| compound | space group | system | theory | remark | result | measured |
|---|---|---|---|---|---|---|
| Ba$_{2}$Y$_{2}$O$_{5}$ (barium yttrium oxide) | C2/m | $\mathrm{Mg_{Y}}$ | r2SCAN with HSE06 band edges | - | charge-state transition level (0/-1) referenced to the VBM 1.00 eV; charge-state transition level (0/-1) under the CBM 3.35 eV | - |
| Sr3NiSn3 | C2/m | - | r²SCAN | - | mean Bader effective charge Q$_{B}$ of Sr 1.33 e; mean Bader effective charge Q$_{B}$ of Ni -0.68 e; mean Bader effective charge Q$_{B}$ of Sn -1.10 e | - |
| CdGaPS | R3m | - | r²SCAN | signs depend on the cell's orientation | linear electrooptic coefficient r33 (ionic term) 0.13 pm/V; linear electrooptic coefficient r22 (ionic term) -0.27 pm/V; linear electrooptic coefficient r51 (ionic term) 0.12 pm/V; linear electrooptic coefficient r13 (ionic term) -0.15 pm/V | - |
| ZnAl2SnN4 | Pm | - | HSE06 | - | calculated lowest direct bandgap 2.169 eV; hole effective mass m$_{h}$* harmonically averaged over directions 0.667 m_0 | - |
| film of NaYS$_{2}$(0001) on PtF$_{4}$(110) | - | - | r2SCAN+rVV10 | - | work per unit area to separate the interface into two free surfaces 1.01 J/m²; shortest nearest-neighbor distance across the interface 2.23 Å; interfacial dipole -5.31 eV | - |
| SnGeTe2 | R3m | Ga on Ge's site | r2SCAN+rVV10 with HSE06 band edges | - | charge-state transition level (+1/0) referenced to the VBM 0.00 eV; charge-state transition level (+1/0) under the CBM 0.28 eV; charge-state transition level (0/-1) referenced to the VBM 0.10 eV; charge-state transition level (0/-1) under the CBM 0.18 eV | - |
| Na$_{2}$SrI$_{2}$Br$_{2}$ | C2/m | - | r2SCAN+rVV10 | - | principal component of the electric field gradient at the sodium site -0.29 ×10²¹ V/m²; (V$_{xx}$ − V$_{yy}$)/V$_{zz}$ at the Na site 0.36; magnitude of C$_{Q}$(Na) 0.731 MHz; position of the highest-frequency peak in the sodium NQR spectrum 0.373 MHz; principal component of the electric field gradient at the strontium site -3.07 ×10²¹ V/m²; (V$_{xx}$ − V$_{yy}$)/V$_{zz}$ at the Sr site 0.43 | - |
| Zr$_{3}$Ni$_{4}$Ge$_{4}$ (zirconium nickel germanide) | Immm | -1.2% (001) biaxial strain | r²SCAN | - | V/N 14.7 A^3/atom | - |
| ZnTe (zinc telluride) | - | - | r²SCAN | - | V/N 28.7 A^3/atom | volume 28.22 Å³/atom (diffraction) |
| β-Si$_{3}$N$_{4}$ | - | $\mathrm{Mg_{Si}}$–$\mathrm{Mg_{Si}}$ complex | PBE0 | the host may rearrange around Mg_Si–Mg_Si(0); the host may rearrange around Mg_Si–Mg_Si(-1) | charge-state transition level (0/-1) referenced to the VBM 1.50 eV | - |
| RbScTe$_{2}$ (rubidium scandium telluride) | P6$_{3}$/mmc | - | r²SCAN | - | V/N 34.4 A^3/atom | - |
| Mg3CoPd12 | P4/mmm | - | r²SCAN | - | D(E$_{F}$) 0.94 per eV per atom | - |
| Remeika phase Tb$_{3}$Co$_{4}$Sn$_{13}$ | - | - | r²SCAN | - | Tb 5d partial density of states at the Fermi level per eV per Tb atom 0.39; Co 3d partial density of states at the Fermi level per eV per Co atom 0.46; Sn 5s partial density of states at the Fermi level per eV per Sn atom 0.041; Sn 5p partial density of states at the Fermi level per eV per Sn atom 0.24 | - |
| BaRuAs (barium ruthenium arsenide) | P4/nmm | - | r2SCAN+rVV10 | - | abs. cross section per particle volume (small sphere in water, 400–700 nm) 19 μm²/μm³; abs. cross section per particle volume (small sphere in water, 700–1350 nm) 7.5 μm²/μm³ | - |
| Ca$_{5}$Pd$_{4}$ intermetallic | C2/m | - | r²SCAN | - | mean Bader effective charge Q$_{B}$ of Ca 1.31 e; mean Bader effective charge Q$_{B}$ of Pd -1.64 e | - |
| Sc$_{2}$TeO$_{6}$ | P321 | evaluated at temperature T = 600 K | r²SCAN | - | lattice thermal conductivity along the a axis within a single 100 nm grain 2.9 W m⁻¹ K⁻¹; grain-interior phonon thermal conductivity parallel to b at 100 nm grain size 2.9 W m⁻¹ K⁻¹; κ$_{L}$ along c in a single 100 nm grain 3.2 W m⁻¹ K⁻¹ | - |
| ScAlCl$_{6}$ (scandium aluminum chloride) | C2 | - | r2SCAN+rVV10 | - | mean Sc Bader volume 9.5 Å3; mean Al Bader volume 4.2 Å3; mean Cl Bader volume 29.6 Å3 | - |
| scheelite-type YVO4 | I41/a | - | AM05 | - | lowest q = 0 optical phonon frequency ν$_{opt}$ (minus sign if imaginary) 146.6 cm-1 | - |
| isokite (CaMg(PO$_{4}$)F) | - | - | r²SCAN | - | elastic stiffness constant C$_{46}$ 24.0 GPa | - |
| CaPbC$_{4}$N$_{4}$S$_{4}$ | C2 | - | PBEsol | - | lowest q = 0 optical phonon frequency ν$_{opt}$ (minus sign if imaginary) 42.56 cm-1; orientationally averaged electronic relative permittivity ε$_{r}$,∞ 4.838; orientationally averaged refractive index in the long-wavelength limit 2.200 | - |
| Ti$_{2}$Pd$_{6}$Pt intermetallic | C2/m | - | r²SCAN | - | plasma energy 3.02 eV; rms band velocity at the Fermi level 2.67 ×10⁵ m/s; electrical resistivity times electron MFP 16.5 ×10⁻¹⁶ Ω m²; smallest intraband plasma frequency 2.64 eV; ω$_{p}$,max 3.34 eV; resistivity scaling figure of merit ρλ for the best axis 13.7 ×10⁻¹⁶ Ω m² | - |
| Pd$_{3}$Cu$_{2}$In$_{2}$ intermetallic | R-3m | -0.5% (0001) biaxial strain | r2SCAN+SOC | - | density of states within about 0.2 eV of the Fermi energy 0.338 states/eV per atom | - |
| Ag$_{2}$CdO$_{4}$ (silver cadmium oxide) | I4$_{1}$/a | $\mathrm{Eu_{Cd}}$, atomic chemical potentials pinned by the products of host decomposition | r2SCAN with HSE06 band edges | further charges may be stable | E$_{f}$(q = +1, E$_{F}$ = E$_{VBM}$) -1.94 eV | - |
| BaAgVS$_{4}$ (barium silver vanadium sulfide) | P2$_{1}$/m | - | r2SCAN + SOC | - | valence-band spin-splitting energy 0.00 meV; valence-band spin-splitting coefficient α 0.00 eV Å; spin splitting Δ$_{CB}$ 0.00 meV; k-linear conduction-band spin-splitting coefficient 0.00 eV Å | - |
| Na$_{4}$Sc$_{3}$TcO$_{8}$ (sodium scandium technetium oxide) | R-3m | - | r²SCAN | - | energy offset ΔE to the next same-spin valence band 0.71 eV | - |
| GeBr$_{2}$F$_{10}$ | P2$_{1}$/c | - | r2SCAN+rVV10 | - | distance to the convex hull 0.0 meV atom⁻¹; atomization energy per atom 2.84 eV/atom; density ρ 3.80 g cm⁻³ | GeBr2F10 (monoclinic): density 3.46 g/cm³ (single crystal, X-ray density, single-crystal X-ray diffraction) |
| Lu3Ga5O12 | Ia-3d | W on Lu's site | the study of a defect in HSE06 (with r2SCAN's lattice and size correction) | - | donor level below the CBM (HSE06) 0.61 eV; HSE06 ionization energy of the deepest defect level, measured from the nearer band edge 2.52 eV | - |
| Y$_{2}$InGa$_{2}$N$_{5}$ (yttrium indium gallium nitride) | I4mm | - | HSE06 | - | power reflection coefficient at 589 nm 26.23 %; n(589 nm) 3.095; absorption index k at 589 nm 0.117; n(193 nm) 2.271; absorption index k at 193 nm 1.792 | - |
| Zr$_{2}$Ir$_{3}$Pt$_{3}$ intermetallic | Pmmm | (111) face | PBEsol | - | vacuum work function 4.57 eV | - |
| RbBa$_{4}$Sb$_{3}$O | I4/mcm | - | r2SCAN+rVV10 | - | m* of holes parallel to the (001) plane 0.79 m_0; m*$_{h}$,∥c 3.8 m_0 | - |
| cubic CsSrCl3 | Pm-3m | - | r2SCAN+rVV10 | - | K/G 2.04; speed of longitudinal sound waves 3.67 km/s; shear-wave speed c$_{s}$ 2.00 km/s; average sound speed v$_{avg}$ 2.23 km/s; Debye temperature T$_{D}$ 202 K; amorphous limit of the lattice thermal conductivity 0.39 W m⁻¹ K⁻¹ | - |
| Mg$_{6}$GeO$_{8}$ | Fm-3m | - | r²SCAN | - | electron–LO-phonon coupling constant α$_{e}$ 1.68; electron polaron stabilization energy 151 meV; conduction-band polaron mass 0.52 m_0; hole Fröhlich coupling constant 5.27; hole polaron binding energy 500 meV; average energy of the polar longitudinal-optic modes 88 meV | - |